DFT results

cubic Cu₂HoIn in Fm3̄m by r2SCAN => Im ε_inter at ħω = 3 eV 13, Im ε_inter at ħω = 5 eV 9.2
hexagonal BaN₇Si₄Yb in P6₃mc by r²SCAN shifted to the HSE06 gap => refractive index at 589 nm (E ⊥ c) 2.06, c-axis refractive index at 589 nm 2.05
orthorhombic CsO₆ScSe₂ in Pnma by HSE06 => cell volume per atom 17.9 Å3/atom; vs lab value: volume 17.12 Å³/atom (298 K, diffraction)
tetragonal InN₃Sc₂ in I4/mmm, at 5 GPa by PBEsol => frequency of the lowest Γ-point optical mode (negative values denote imaginary frequencies) 135.5 cm⁻¹, κl,avg (300 K) 20.15 W/(m K), phonon thermal conductivity perpendicular to the c-axis at 300 K 23.15 W/(m K), mean κ_lat of the monoisotopic crystal at T = 300 K 20.18 W/(m K)
Sn3SbAs in R-3m, no spin by r²SCAN+rVV10 => mass per unit volume 6.80 g/cm^3, cohesive energy 3.27 eV/atom, total density of states (TDOS) at EF 0.29 per eV per atom
C2H3KN8O2 in P-1 by r²SCAN+rVV10 => energy above the convex hull 365 meV atom⁻¹, cohesive energy 4.42 eV/atom, mass per unit volume 2.06 g/cm^3
ZrTe2S in P21/m, (101) surface by r²SCAN+D4 (remark: perhaps lowered by a distortion) => specific surface energy 0.20 J m-2
MgAg7Zn5 in Imm2 by r2SCAN => hyperbolic spectral bandwidth Δ(ħω) 0.00 eV, interband ε2 averaged over 800–2500 nm 35
monoclinic iron(II) oxide (FeO) in C2/c, temp. 600 K by r²SCAN+U => 50% quantile of the κL-weighted phonon frequency distribution 97 cm⁻¹, 90% quantile of the κL-weighted phonon frequency distribution 241 cm⁻¹
cubic BaO₃V, double counting: following, bands: pbesol, kelvin: 600 by PBEsol+DMFT at 600 K => smaller of the magnetic-ion shares of the valence and conduction band edge states in DMFT, taken as 0 when no gap exists or a wide band sets it 0.00 %
orthorhombic Au₇LaZn₅ in Imm2 by r2SCAN (remark: elastically unstable) => elastic constant C44 21.8 GPa, elastic constant C55 3.3 GPa, elastic constant C66 -2.0 GPa
monoclinic Mg₂S₃SeZn₂ in Pm by PBEsol => cell volume per atom 21.7 Å3/atom